Calculated properties

- Fe3Se4 (space group I41): r2SCAN average volume per atom 26 Å³/atom; vs observed: Fe3Se4 (C2/m): volume 17.70 Å³/atom (diffraction)
- HfTi3C2N2 (space group R-3m): r2SCAN average volume per atom 10 Å³/atom
- SrPt2Sn2 intermetallic (space group P21/m): r2SCAN average volume per atom 23 Å³/atom
- BaZnF4 (space group Cmc21): r2SCAN average volume per atom 15 Å³/atom; vs observed: volume 14.79 Å³/atom (10 K, diffraction)
- V3Cr2Mn intermetallic (space group P4/mmm): r2SCAN average volume per atom 13 Å³/atom
- YbCuAl2 (space group R-3m): r2SCAN average volume per atom 18 Å³/atom
- Sn3AsSCl (space group P21/m): r2SCAN+rVV10 average volume per atom 26 Å³/atom
- Zn2MnSe3 (space group Cc): r2SCAN average volume per atom 24 Å³/atom
- zirconium ruthenium phosphide (Zr3Ru4P4) (space group Immm): r2SCAN average volume per atom 15 Å³/atom
- Ca2Mg6Zn (space group C2/m): r2SCAN average volume per atom 26 Å³/atom
- calcium zinc oxide (CaZnO2) (space group Cmcm): r2SCAN average volume per atom 12 Å³/atom
- Sr3CaPd4Cu2Ge6 (space group Cm): r2SCAN average volume per atom 21 Å³/atom
- barium silver oxide (Ba2AgO4) (space group I4/mmm): r2SCAN average volume per atom 16 Å³/atom
- TaSi2C3 (space group P3m1): HSEsol average volume per atom 11 Å³/atom
- zirconium sulfide (Zr23S32) (space group P1): r2SCAN average volume per atom 20 Å³/atom
- Mn4Fe2Ga3 intermetallic (space group P-3m1): r2SCAN average volume per atom 14 Å³/atom
- BaSc2S4 (space group Pnma): r2SCAN average volume per atom 23 Å³/atom
- ordered In0.5Ga1.5S3 (space group Pc): r2SCAN+rVV10 average volume per atom 22 Å³/atom
- Al2C (space group P63/mmc): r2SCAN average volume per atom 13 Å³/atom
- otavite (cadmium(II) carbonate), at 3 GPa: PBEsol average volume per atom 11 Å³/atom; vs observed: CdCO3 (R-3c) at ambient pressure: volume 11.39 Å³/atom (diffraction)
- Y2PtAl intermetallic (space group Amm2): HSE06 average volume per atom 23 Å³/atom
- cadmium zinc sulfide (Cd2Zn5S7) (space group R3m): PBEsol average volume per atom 21 Å³/atom
- chalcopyrite cadmium germanium diarsenide, -3% uniaxial strain along [110]: SCAN average volume per atom 25 Å³/atom
- Ga2Sb2TeS3Se2 (space group P1): HSE06 average volume per atom 30 Å³/atom